Computed values

[r2SCAN with HSE06 band edges] SrBi6O20P4 (P-1), O_i, in the growth that favours it most: defect formation energy of the -2 charge state for E_F at the valence band edge = 7.14 eV
[DFT-PBEsol] Ga2Te5 (I4/m), Al_Ga, 1 in 16: computed largest eigenvalue gap in the neighborhood of the Fermi level = 0.753 eV, computed gap between the highest occupied and lowest unoccupied levels = 0.753 eV; vs lab value: Ga2Te5 (I4/m): smallest direct gap 1.36 eV (film, optical absorption corrected for scattering)
[DFT-r2SCAN] YZrRhIr (P4mm): principal component of the electric field gradient at the yttrium site = -4.73 ×10²¹ V/m², η_Q(Y) = 0.00, principal component of the electric field gradient at the zirconium site = 0.36 ×10²¹ V/m², η_Q(Zr) = 0.00, size of the Zr NMR quadrupolar coupling C_Q = 1.52 MHz, max. NQR freq. (Zr) = 0.457 MHz
[DFT-r2SCAN] VGeSb (P4/nmm): real relative permittivity (n² − k²) at 633 nm = 25, dielectric loss factor ε″ at 633 nm wavelength = 24
[r2SCAN+U] CrCaO3 (P-1): VB effective density of states at 300 K = 2.1e+20 cm⁻³, energy offset ΔE to the next same-spin valence band = 0.14 eV, E_VBM − E_VBM(opposite spin) = 1.38 eV
[DFT-r2SCAN] CuPt4Ni (P4/mmm): imaginary part of the interband dielectric function at 3 eV = 11, imaginary part of the interband dielectric function at 5 eV = 5.1
[DFT-HSE06] InVSbF6 (P3), spins 120° spiral: largest atomic spin magnetic moment = 2.693 Bohr magnetons, total energy difference ΔE relative to the FM-initialised state = -0.142 meV per V atom
[r2SCAN with HSE06 band edges] AlCa3N3 (P21/c), O_N, site 4e at 0.34 0.07 0.68, in the growth that favours it most: formation energy (E_F = E_g/2) = 0.69 eV
[r2SCAN+rVV10] Ba4SiP4 (P-43n), at 300 K: phononic part of the thermal conductivity = 2.4 W/m-K, κ_L (isotopically pure) = 2.4 W/m-K, κ_L at 100 nm grain size = 1.3 W/m-K, lattice thermal diffusivity = 1.9 mm²/s, isochoric heat capacity Cv = 1.26 MJ/(m³ K), anharmonic phonon linewidth as a percentage of phonon frequency (weighted by heat capacity) = 2.5
[r2SCAN+U+rVV10] Cs2MnVBr6 (Fm-3m): max. NQR freq. (Br) = 87.3 MHz
[r2SCAN+rVV10 with HSE06 band edges] P63/mmc C (0001) on Cmcm InPO4 (112) (remark: this method failed a lab check: a barrier's change between two metals on one substrate): E_c − E_F at the interface = 0.38 eV, E_F − E_v at the interface = 4.15 eV
[DFT-r2SCAN] MoTi2Ge6 (C222), -0.5% biaxial strain in the (001) plane: cell volume per atom = 15.3 Å³ per atom
[DFT-r2SCAN] NaCeIrH6 (F-43m): unscreened Drude plasma frequency ħω_p = 1.23 eV, lowest bulk plasmon energy = 7.82 eV, solar absorptance at zero transmittance = 75 %, fraction of daylight transmitted by a 10-nm-thick film = 75 %, mean imaginary part of the interband dielectric function from 800 to 2500 nm = 6.6
[optB88-vdW] NbTaY2O8 (P2): computed bandgap energy = 3.56 eV
[r2SCAN+rVV10] UPt3Cs2Se6 (Fmmm): VB effective density of states at 300 K = 7.8e+19 cm⁻³, energy offset ΔE to the next same-spin valence band = 0.10 eV, E_VBM − E_VBM(opposite spin) = 0.39 eV
[DFT-r2SCAN] YMg6Hf (Cmmm): computed E_g^SOC = 0.00 eV
[DFT-r2SCAN] Zr5TiC6 (C2/m): ρ_calc = 6.309 g/cc, nearest-neighbor distance averaged over all atoms = 2.301 Å, cell parameter a = 5.705 Å, b lattice parameter = 9.881 Å, cell parameter along the c axis = 5.706 Å, lattice parameter β (conventional cell) = 109.5 degrees
[r2SCAN+rVV10] C13H8N4S4 (C2/c): energy offset between the first and second valence bands = 0.00 eV
[r2SCAN+rVV10 with HSE06 band edges] F-43m GaAs (110)/P-3m1 SrMg2N2 (0001) heterointerface: valence-band edge of GaAs above that of SrMg2N2 = -0.144 eV, conduction-band edge of GaAs above that of SrMg2N2 = -1.78 eV
[r2SCAN+SOC] Fe3Cu (Cmmm): m_orb(Cu) for M ∥ c = 0.010 Bohr magnetons
[DFT-r2SCAN] Np2RhLi3Se6 (C2/m): net magnetic moment μ = 0.67 Bohr magnetons per atom
[r2SCAN with HSE06 band edges] chalcopyrite Ga2AsP (I-42d), P_Ga, in the growth that favours it most: defect formation energy of the +2 charge state for E_F at the valence band edge = 0.43 eV, defect formation energy of the +1 charge state for E_F at the valence band edge = 1.17 eV, defect formation energy of the 0 charge state for E_F at the valence band edge = 2.14 eV, defect formation energy of the -1 charge state for E_F at the valence band edge = 3.76 eV, defect formation energy of the -2 charge state for E_F at the valence band edge = 5.64 eV, defect formation energy of the -3 charge state for E_F at the valence band edge = 8.25 eV
[r2SCAN+DMFT at 600 K] Sr2MnO4 (I4/mmm): proportion of states on the magnetic ions at the poorer edge of the DMFT band gap, defined as 0 if the gap is absent or set by a broad band = 73 %
[DFT-r2SCAN] Pt6NiW (I4/mmm): real relative permittivity (n² − k²) at 633 nm = -11, dielectric loss factor ε″ at 633 nm wavelength = 32